Ca8AsP3I4 [R-3m], As vacancy
functional: hybrid DFT (HSE06)
remark: further charges may be stable
transition level above valence band (+2/+1): 0.90 eV
transition level below conduction band (+2/+1): 1.37 eV

orthorhombic AuCu2Sc [Pmmn, #59]
functional: DFT (r2SCAN)
elastic constant (C11): 206 GPa
elastic constant (C12): 99.2 GPa
elastic constant (C13): 75.6 GPa
elastic constant (C22): 181 GPa
elastic constant (C23): 105 GPa
elastic constant (C33): 193 GPa

monoclinic C14H12MnN6O6 [P21/c, #14]
functional: r²SCAN+rVV10
distance to the next valence band of its spin: 0.00 eV
distance to the valence top of the other spin: 1.06 eV

Zr2S [Pnnm], at 600 K
functional: DFT (r2SCAN)
cubic forces at classical thermal displacements percent of harmonic: 20
four phonon percent of heat carrying phonons scattering: 4
tunnelling percent of conductivity: 10

rhombohedral Ga5In2P7 [R3m, #160]
functional: DFT (PBEsol)
remark: doubtful
mean electronic relative permittivity: 10.99
long-wavelength refractive index (mean over directions): 3.315

monoclinic CrScLa2S6 [P21/c, #14]
functional: DFT (r2SCAN)
quadrupole coupling size (Sc): 7.40 MHz
highest NQR line (Sc): 1.53 MHz
field gradient Vzz (Cr): 1.95 ×10²¹ V/m²
field gradient's asymmetry (Cr): 0.19
quadrupole coupling size (Cr): 7.08 MHz
highest NQR line (Cr): 3.56 MHz

ZrOSe [P213], holes
functional: HSE06 + SOC
Seebeck coefficient at 900 K (doping 1e+18 per cm³): 668 μV/K
Seebeck coefficient at 900 K (doping 1e+19 per cm³): 470 μV/K
Seebeck coefficient at 900 K (doping 1e+20 per cm³): 277 μV/K
Seebeck coefficient at 900 K (doping 1e+21 per cm³): 116 μV/K

cubic SnPtTa6 [Pm-3, #200]
functional: DFT (r2SCAN)
electrons per atom (filled shells, Sn 5p): 2.9
band centre from the Fermi level (filled shells, Sn 5p): -4.10 eV

trigonal Al2CrMo3C2 [P3m1, #156], shear strain of +6.75% between the [1-100] and [11-20] directions
functional: DFT-LDA
theoretical band gap: 0.00 eV

hexagonal FeZr6P2 [P-62m, #189]
functional: DFT (r2SCAN)
mean Bader basin volume (Zr): 16.8 Å³
mean Bader basin volume (Fe): 20.9 Å³
mean Bader basin volume (P): 23.6 Å³

monoclinic V2ErNa3O8 [P21/c, #14]
functional: G0W0 with the Bethe-Salpeter equation (from r²SCAN)
remark: 4f levels left out
theoretical optical gap by G0W0 and the Bethe-Salpeter equation: 3.97 eV
energy of the lowest direct exciton by G0W0 and the Bethe-Salpeter equation: 4.02 eV
theoretical binding energy of the exciton that the optical gap counts: 2.35 eV

perovskite potassium zinc trifluoride
functional: DFT-LDA
isotropic shear modulus: 41.0 GPa
isotropic Young's modulus: 108 GPa
isotropic Poisson's ratio: 0.313
elastic constant C11: 164 GPa
elastic constant C12: 61.5 GPa
elastic constant C13: 61.5 GPa
experimental value: shear modulus 39.2 GPa (cubic perovskite, 295 K, Hill average of measured single-crystal elastic constants, ultrasonic pulse), Poisson's ratio 0.289 (perovskite, 295 K, Hill average of measured single-crystal constants, ultrasonic pulse), C11 134.5 GPa, C12 52.7 GPa

NiSeO4·H2O [C2/c]
functional: r²SCAN+U
mean spins with what they induce (Ni): 2 μB

delafossite CuGaO2 [R-3m]
functional: strained cells' levels (r²SCAN, without spin-orbit coupling)
holes' deformation potential: 2.3 eV

triclinic Zn6S2Te3Se [P1, #1]
functional: DFT (PBEsol)
theoretical smallest direct gap: 1.175 eV

orthorhombic In2PtSr [Cmcm, #63]
functional: DFT (r2SCAN)
thermal expansion at 300 K (a): 11.6 ppm/K
thermal expansion at 300 K (b): 19.3 ppm/K
thermal expansion at 300 K (c): 15.3 ppm/K